As1 K1 (space group P2<sub>1</sub>2<sub>1</sub>2<sub>1</sub>, no. 19) by r2SCAN+rVV10 shifted to the HSE06 gap → computed blueshift of the absorption onset from the bandgap 0.02 eV, optical absorption edge at 10 μm⁻¹ (direct transitions only) 2.00 eV, α<sub>direct</sub> at λ = 589 nm 13 per μm, ideal solar cell efficiency η (thickness L = 0.5 μm, direct absorption) 32.3 %
Heusler Co<sub>2</sub>TiGa by BEEF-vdW, with its ensemble's spread → heat of formation -0.48 eV atom⁻¹ [experiment: formation enthalpy = -217 kJ/mol (at 298 K, by direct synthesis calorimetry)]
CaLa4Se5 (space group I4/m) by r2SCAN+rVV10 → N(E<sub>F</sub>) 0.48 per eV per atom
F6 K3 N1 O3 Si1 (space group P6<sub>3</sub>/mmc, no. 194) by r2SCAN meta-GGA → m<sub>h</sub> (∥ ab) 3.5 m_e
WMoIrAl (space group F-43m) by MACE-MPA-0 (machine-learned potential) → lowest zone-centre optic mode frequency (negative when imaginary) 103.8 1/cm
Al5 Sc2 Zr1 (space group I4/mmm, no. 139) by r2SCAN meta-GGA → PDOS(E<sub>F</sub>) of scandium 3d orbitals per eV per atom of Sc 0.76, PDOS(E<sub>F</sub>) of zirconium 4d orbitals per eV per atom of Zr 0.48, PDOS(E<sub>F</sub>) of aluminum 3p orbitals per eV per atom of Al 0.14
As2 Pt1 Si3 (space group P1, no. 1), Se<sub>As</sub> defect, Wyckoff position 1a (0.44, 0.69, 0.31) by HSE06 hybrid DFT (remark: further charges may be stable) → transition level ε(+1/0) measured from the VBM 0.76 eV, transition level ε(+1/0) measured down from the CBM 0.00 eV
Ba3 K1 O6 Ta1 (space group R-3c, no. 167) by r2SCAN + spin-orbit coupling → spin splitting ΔE<sub>VB</sub> 0.00 meV, valence-band spin-splitting coefficient α 0.00 eV Å, spin splitting Δ<sub>CB</sub> 0.00 meV, spin-splitting coefficient α for conduction electrons 0.00 eV Å